Calculated properties

HSE06 gives SrSi6N8 in Imm2 a calculated direct band gap of 4.87 eV and a calculated band gap with SOC of 4.46 eV. When it is measured, the band gap is 3.6 eV (powder, diffuse reflectance edge).